Computed values

When the (0001) surface plane of Mo15S19 (space group P6_3/m) (S-terminated, with 3 Mo, 3 S and S beneath and, on the other side, S-terminated, with 3 Mo, 3 S and Mo3S3 beneath) is calculated with r²SCAN, the mean surface energy γ is 0.69 J m⁻² and the average of the principal surface stresses (mean of both faces, tension positive) is 0.0 N/m.
When Fr4FeSbCl12 (space group P4/mmm) is calculated with r2SCAN+U+rVV10, the electric field gradient Vzz at Fr is -8.25 ×10²¹ V/m², the η of the EFG at Fr is 0.37, the electric field gradient Vzz at Fe is 0.37 ×10²¹ V/m², the η of the EFG at Fe is 0.00, the electric field gradient Vzz at Sb is -0.49 ×10²¹ V/m² and the η of the EFG at Sb is 0.00.
We ran r2SCAN+rVV10 on Fd-3m ScNi2(111) on P63/mmc Ti3SiC2(0001) and found that its work of separation W_sep is 4.59 J m⁻² and its d_min (film–substrate) is 2.20 Å.
We ran r²SCAN on CuSc2B4O10 (space group P21/c) (at 600 K) and found that its median MFP of heat-carrying phonons is 13 nm, its median group velocity vg of the heat carriers is 4.3 km/s and its median relaxation time of heat-carrying phonons is 3.0 ps.
When YCuTe2 (space group P2/m) is calculated with r²SCAN, the E_f is -1.07 eV atom⁻¹.
When orthorhombic Cr3C2 (at 600 K) is calculated with r²SCAN, the median speed of the phonons responsible for heat conduction along the easiest heat-flow direction is 3.3 km/s and the median τph (heat carriers, highest-κ direction) is 2.8 ps.
When V2MoAl (space group P4/mmm) is calculated with r²SCAN, the average Bader volume of V is 12.4 Å3, the average Bader volume of Mo is 18.7 Å3 and the average Bader volume of Al is 14.7 Å3.
We ran ensemble Monte Carlo (on r2SCAN's valleys corrected by HSE06) on AgAlSnSe4 (space group I-4) (bands: hse06, direction: fastest, kelvin: 300, field: 100, length: 50) and found that its peak electron drift velocity is 1.22 10⁷ cm/s, its field strength at which the electron drift velocity rises to 90% of its maximum is 23 kV/cm, its electric field at peak electron drift velocity is 32 kV/cm, its percentage fall in electron velocity from its maximum on doubling the field is 30 %, its electron drift velocity at 100 kV/cm is 0.64 10⁷ cm/s and its average electron energy at 100 kV/cm is 0.359 eV.
We ran r2SCAN+rVV10 on Ba6RhSe2I3 (space group C2/m) and found that its atomic volume is 39.5 A^3/atom.
When BaTi3(BO3)4 (space group C2) is calculated with r2SCAN+U, the distance to the convex hull is 38 meV atom⁻¹ and the calculated density is 3.95 g/cm³.
When the (010) surface of Ca2YAu3 (space group Cmmm) (ending in Ca over Au) is calculated with r²SCAN, the surface energy is 0.71 J m⁻².
When TbNi(SO4)(OH)3 (space group P2_12_12_1) is calculated with r2SCAN+U, the atomic volume is 10.3 A^3/atom. Experiment gives it a volume of 10.25 Å³/atom (223 K, diffraction).
When the (100) surface plane of YThCrCoSi4 (space group Pmmn) is calculated with r²SCAN, the E_vac − EF is 4.08 eV.
When A15 V3Sn is calculated with HSE06 (remark: doubtful: it includes the strain energy of another functional's geometry), the E_f is -0.15 eV atom⁻¹. Experiment gives it a formation enthalpy of -66.9 kJ/mol (cubic, 298 K).
We ran HSE06 on Rb2ZrTe3O12 (space group R-3m) and found that its calculated min. direct gap is 4.03 eV.
When LiRu7Rh4 (space group P3m1) is calculated with r²SCAN, the calculated bandgap is 0.00 eV.
We ran r²SCAN on Sr2Pt3AuSn4 (space group P-4m2) and found that its N(EF) including spin-orbit coupling is 0.40 per eV per atom.
We ran PBEsol on Co7Cu (space group Fm-3m) (remark: doubtful) and found that its density of electronic states g(E) within roughly 0.2 eV on either side of the Fermi level is 1.126 states/eV per atom.
We ran LDA on Zr2C (space group P-3m1) (on the lattice of Nb2C) and found that its lowest zone-centre optic mode frequency (negative when imaginary) is 209.8 1/cm.
When Re(10-10) (P6_3/mmc) on NdAlO3(10-11) (R-3c) is calculated with r2SCAN+rVV10 (remark: this method failed a lab check: work of separation), the work of separation W_sep is 1.58 J m⁻².
When Au3Ag4 (space group Immm) is calculated with r2SCAN+SOC, the atomic volume is 17.3 A^3/atom.
We ran BEEF-vdW on Nb2IrPt5 (space group I4/mmm) and found that its density of electronic states g(E) within roughly 0.2 eV on either side of the Fermi level is 1.027 states/eV per atom.
We ran SevenNet-0 (machine-learned potential) on BaCaNi (space group P2_1/m) (-1% uniaxial strain along [100]) (remark: doubtful: it relaxed to a cell whose proportions differ from the given one's by over 8%) and found that its ΔE vs. the undeformed cell is 0.177 meV atom⁻¹ and its uniaxial normal stress (compression negative) is -0.165 GPa.
When Ba2UO4 (space group Pbam) is calculated with r2SCAN+U shifted to the HSE06 gap, the long-wavelength refractive index is 2.04, the electronic dielectric constant is 4.15, the index of refraction n for 589 nm light is 2.13, the optical birefringence (λ → ∞) is 0.101, the optical birefringence at 589 nm is 0.134 and the absorption threshold for vertical transitions at α = 1 μm⁻¹ is 1.87 eV.
We ran r2SCAN+rVV10 shifted to the HSE06 gap on KSmS2 (space group R-3m) and found that its long-wavelength refractive index is 2.16, its electronic dielectric constant is 4.69, its index of refraction n for 589 nm light is 2.27, its optical birefringence (λ → ∞) is 0.112, its optical birefringence at 589 nm is 0.141 and its Abbe number (νd) is 15.
When AgGa3As2Se2 (space group P-4m2) (at 300 K) is calculated with r²SCAN, the cubic force at classical thermal amplitudes (% of harmonic) is 19, the Γ_4ph as a percentage of Γ_total for heat-carrying phonons is 23 and the percent of lattice heat conduction due to interband phonon tunneling is 5.
We ran r2SCAN shifted to the HSE06 gap on FrCm(SO4)2 (space group P-3) and found that its refractive index at 589 nm (E ⊥ c) is 1.55 and its nc(589 nm) is 1.57.
We ran r²SCAN on Cr6NiRh5 (space group Immm) and found that its average Bader volume of Cr is 10.5 Å3, its average Bader volume of Ni is 12.9 Å3 and its average Bader volume of Rh is 16.7 Å3.
We ran r²SCAN on Mg2PdCuGe2 (space group Ibam) and found that its VLT (10 nm film) is 53 %, its width of the hyperbolic region is 0.00 eV and its mean imaginary dielectric constant ε₂ due to interband transitions at wavelengths of 800 to 2500 nm is 30.
When Bi2O3(SeO4) (space group P1) is calculated with HSE06, the magnitude of the largest O magnetic moment within atomic spheres is 0.68 Bohr magnetons.
When ZnGaSnSb3 (space group Imm2) is calculated with r2SCAN+rVV10, the E_f is -0.09 eV atom⁻¹.
We ran r²SCAN on YGa2Al (space group P4/mmm) and found that its Y 4d PDOS at EF (states/eV/Y atom) is 0.46, its Ga 4s PDOS at EF (states/eV/Ga atom) is 0.12, its Ga 4p PDOS at EF (states/eV/Ga atom) is 0.25 and its Al 3p PDOS at EF (states/eV/Al atom) is 0.26.